Computed values

crystal; space group; theory; remark; result; measured
RbMnH₃; Pm-3m; r2SCAN+rVV10; -; "largest local moment 3.86 Bohr magnetons; net magnetization 0.00 T; energy gain of the FM state over the most stable alternative spin configuration -102 meV per magnetic atom"; -
Fe₂RuSi₂; C2/m; PBE; -; "largest local moment 2.83 Bohr magnetons; net magnetization 0.41 T; magnitude of the spin polarization at the Fermi level 66 %; energy gain of the FM state over the most stable alternative spin configuration 13 meV per magnetic atom"; -
EuV2Os4Si2; I4/mmm; r²SCAN; -; "largest local moment 6.59 Bohr magnetons; net magnetization 0.00 T; magnitude of the spin polarization at the Fermi level 0.0 %; energy gain of the FM state over the most stable alternative spin configuration -23 meV per magnetic atom"; -
B-phase VO₂; -; r2SCAN+U; -; "largest local moment 1.05 Bohr magnetons; net magnetization 0.34 T; magnitude of the spin polarization at the Fermi level 100 %; energy gain of the FM state over the most stable alternative spin configuration 6 meV per magnetic atom"; -
NiUF₆; R-3; r2SCAN+rVV10; -; "largest local moment 1.71 Bohr magnetons; net magnetization 0.00 T; energy gain of the FM state over the most stable alternative spin configuration -9 meV per magnetic atom"; -
ordered MnSe₀.₅S₀.₅; Pmmn; r2SCAN+rVV10; -; "largest local moment 4.23 Bohr magnetons; net magnetization 0.00 T; energy gain of the FM state over the most stable alternative spin configuration -213 meV per magnetic atom"; -
CrF₃·H₂O; Cmcm; PBE; -; "largest local moment 2.33 Bohr magnetons; net magnetization 0.45 T; energy gain of the FM state over the most stable alternative spin configuration 0.0 meV per magnetic atom"; -
NiHfF₆; Fm-3m; r2SCAN+U; -; "largest local moment 1.77 Bohr magnetons; net magnetization 0.00 T; energy gain of the FM state over the most stable alternative spin configuration -2 meV per magnetic atom"; -
BiMnO₃; C2/c; r2SCAN+U; -; "largest local moment 4.01 Bohr magnetons; net magnetization 0.76 T; energy gain of the FM state over the most stable alternative spin configuration 48.7 meV per magnetic atom"; "saturation moment per atom 0.72 μB (monoclinic perovskite); BiMnO3 (monoclinic perovskite, C2): ordered moment 3.2 μB (for Mn, 20 K, neutron powder diffraction)"
K6Co4O11; C2/m; HSE06; -; "largest local moment 2.97 Bohr magnetons; net magnetization 0.00 T"; -
Cs₂CoBr₄; Pnma; r2SCAN+U+rVV10; -; "largest local moment 2.58 Bohr magnetons; net magnetization 0.00 T; energy gain of the FM state over the most stable alternative spin configuration -1 meV per magnetic atom"; -
K₃Ni₄F₁₂; Im-3m; r²SCAN; -; "largest local moment 1.81 Bohr magnetons; net magnetization 0.00 T; magnitude of the spin polarization at the Fermi level 0.0 %; energy gain of the FM state over the most stable alternative spin configuration -56 meV per magnetic atom"; -
K8Ni2Mo3O16; P1; r2SCAN+U; the magnetic order is undecided; largest local moment 0.84 Bohr magnetons; -
TiCrGeC; P63mc; r²SCAN; -; "largest local moment 1.97 Bohr magnetons; net magnetization 0.00 T; magnitude of the spin polarization at the Fermi level 0.0 %; energy gain of the FM state over the most stable alternative spin configuration -36 meV per magnetic atom"; -
ordered TaTe₀.₅Se₁.₅; Pm; r2SCAN+rVV10; the magnetic order is undecided; "largest local moment 0.15 Bohr magnetons; net magnetization 0.00 T; magnitude of the spin polarization at the Fermi level 0.0 %; energy gain of the FM state over the most stable alternative spin configuration -2 meV per magnetic atom"; -
FeNiBeSi; F-43m; r²SCAN; -; "largest local moment 1.18 Bohr magnetons; net magnetization 0.00 T; magnitude of the spin polarization at the Fermi level 0.0 %; energy gain of the FM state over the most stable alternative spin configuration -76.9 meV per magnetic atom"; -
CuNiF₆; P-1; r²SCAN; the magnetic order is undecided; "largest local moment 1.05 Bohr magnetons; net magnetization 0.13 T; magnitude of the spin polarization at the Fermi level 100 %; energy gain of the FM state over the most stable alternative spin configuration -100 meV per magnetic atom"; -
NaSmVO₄; P-42₁m; r2SCAN+U; 4f moments left out; "largest local moment 0.70 Bohr magnetons; net magnetization 0.00 T; energy gain of the FM state over the most stable alternative spin configuration -52 meV per magnetic atom"; -
MnFeB₂; P2₁/m; PBE; -; "largest local moment 1.63 Bohr magnetons; net magnetization 1.14 T; magnitude of the spin polarization at the Fermi level 63 %; energy gain of the FM state over the most stable alternative spin configuration 54 meV per magnetic atom"; MnFeB2 (alloy, Pnma): saturation moment per atom 0.6816 μB (magnetometry)
CaCrF₄; P4/mcc; r2SCAN+U; -; "largest local moment 2.88 Bohr magnetons; net magnetization 0.00 T; energy gain of the FM state over the most stable alternative spin configuration -181 meV per magnetic atom"; -
BiUO₄; C2/c; r²SCAN; -; "largest local moment 0.90 Bohr magnetons; net magnetization 0.14 T; energy gain of the FM state over the most stable alternative spin configuration 2 meV per magnetic atom"; -
Li8Co3S8; R3m; r²SCAN; the magnetic order is undecided; "largest local moment 2.37 Bohr magnetons; net magnetization 0.00 T; magnitude of the spin polarization at the Fermi level 0.0 %; energy gain of the FM state over the most stable alternative spin configuration -96 meV per magnetic atom"; -
CsKNi2F6; P4/mmm; r2SCAN+U; -; "largest local moment 1.74 Bohr magnetons; net magnetization 0.00 T; energy gain of the FM state over the most stable alternative spin configuration -60 meV per magnetic atom"; -
Yb₂InN; Cmcm; r²SCAN; the magnetic order is undecided; "largest local moment 0.39 Bohr magnetons; net magnetization 0.08 T; magnitude of the spin polarization at the Fermi level 87 %; energy gain of the FM state over the most stable alternative spin configuration -1 meV per magnetic atom"; -